| Compound | Symmetry | lab value | Theory | Result |
|---|---|---|---|---|
| tetragonal Ca₄PdIn₃ | #123 | - | DFT (r2SCAN) | intraband plasma frequency 5.78 eV; Fermi-surface rms average of vF 8.40 ×10⁵ m/s; λ × ρ0 13.2 ×10⁻¹⁶ Ω m²; minimum plasma frequency 5.76 eV; ωp,max 5.82 eV; product of resistivity and electron mean free path along the most favourable axis 12.5 ×10⁻¹⁶ Ω m² |
| La9Ga4 | I4/m | - | DFT (r2SCAN) | intraband plasma frequency 1.83 eV; Fermi-surface rms average of vF 2.13 ×10⁵ m/s; λ × ρ0 33.4 ×10⁻¹⁶ Ω m²; minimum plasma frequency 1.61 eV; ωp,max 1.93 eV; product of resistivity and electron mean free path along the most favourable axis 30.6 ×10⁻¹⁶ Ω m² |
| orthorhombic Fe₁₄CoNi | #65 | - | DFT (r2SCAN) | intraband plasma frequency 5.89 eV; Fermi-surface rms average of vF 5.38 ×10⁵ m/s; λ × ρ0 10.2 ×10⁻¹⁶ Ω m²; minimum plasma frequency 5.75 eV; ωp,max 5.97 eV; product of resistivity and electron mean free path along the most favourable axis 8.92 ×10⁻¹⁶ Ω m² |
| tetragonal Hf₂Ga₃ | #83 | - | DFT (r2SCAN) | intraband plasma frequency 3.94 eV; Fermi-surface rms average of vF 4.87 ×10⁵ m/s; λ × ρ0 16.7 ×10⁻¹⁶ Ω m²; minimum plasma frequency 3.35 eV; ωp,max 4.21 eV; product of resistivity and electron mean free path along the most favourable axis 15.7 ×10⁻¹⁶ Ω m² |
| cubic CaLa₆Te₈ | #225 | - | r²SCAN+rVV10 | intraband plasma frequency 3.50 eV; Fermi-surface rms average of vF 6.88 ×10⁵ m/s; λ × ρ0 28.3 ×10⁻¹⁶ Ω m² |
| Cr2Ni9Al | P4/mmm | - | DFT (r2SCAN) | intraband plasma frequency 3.02 eV; Fermi-surface rms average of vF 1.99 ×10⁵ m/s; λ × ρ0 13.7 ×10⁻¹⁶ Ω m²; minimum plasma frequency 2.42 eV; ωp,max 3.28 eV; product of resistivity and electron mean free path along the most favourable axis 11.3 ×10⁻¹⁶ Ω m² |
| Sc4Au3Zn | R-3m | - | DFT (r2SCAN) | intraband plasma frequency 4.29 eV; Fermi-surface rms average of vF 4.72 ×10⁵ m/s; λ × ρ0 13.2 ×10⁻¹⁶ Ω m²; minimum plasma frequency 3.89 eV; ωp,max 4.48 eV; product of resistivity and electron mean free path along the most favourable axis 12.5 ×10⁻¹⁶ Ω m² |
| infinite-layer NdNiO₂ | - | - | r²SCAN+U | intraband plasma frequency 1.95 eV; Fermi-surface rms average of vF 3.86 ×10⁵ m/s; λ × ρ0 51.9 ×10⁻¹⁶ Ω m²; minimum plasma frequency 1.24 eV; ωp,max 2.88 eV; product of resistivity and electron mean free path along the most favourable axis 24.1 ×10⁻¹⁶ Ω m² |
| tetragonal NbGa₂Al | #119 | - | DFT (r2SCAN) | intraband plasma frequency 1.99 eV; Fermi-surface rms average of vF 4.40 ×10⁵ m/s; λ × ρ0 65.5 ×10⁻¹⁶ Ω m²; minimum plasma frequency 1.80 eV; ωp,max 2.08 eV; product of resistivity and electron mean free path along the most favourable axis 65.2 ×10⁻¹⁶ Ω m² |
| hexagonal cobalt metal (Co) | #191 | Co (P63/mmc): plasma energy = 3.97 eV (Drude fit by eye to infrared optical constants), product of resistivity and mean free path = 12.2 10⁻¹⁶ Ω m² (film, by Fuchs' model, Fuchs-Sondheimer fit of resistivity against thickness) | DFT (r2SCAN) | intraband plasma frequency 6.74 eV; Fermi-surface rms average of vF 5.14 ×10⁵ m/s; λ × ρ0 7.10 ×10⁻¹⁶ Ω m²; minimum plasma frequency 6.58 eV; ωp,max 7.06 eV; product of resistivity and electron mean free path along the most favourable axis 7.07 ×10⁻¹⁶ Ω m² |
| Pd6GaTe | P4/mmm | - | DFT (r2SCAN) | intraband plasma frequency 3.03 eV; Fermi-surface rms average of vF 3.36 ×10⁵ m/s; λ × ρ0 19.5 ×10⁻¹⁶ Ω m²; minimum plasma frequency 2.37 eV; ωp,max 3.31 eV; product of resistivity and electron mean free path along the most favourable axis 16.3 ×10⁻¹⁶ Ω m² |
| orthorhombic Na₂TlCdF₈ | #47 | - | DFT (r2SCAN) | intraband plasma frequency 1.18 eV; Fermi-surface rms average of vF 1.08 ×10⁵ m/s; λ × ρ0 41.6 ×10⁻¹⁶ Ω m²; minimum plasma frequency 0.68 eV; ωp,max 1.45 eV; product of resistivity and electron mean free path along the most favourable axis 29.7 ×10⁻¹⁶ Ω m² |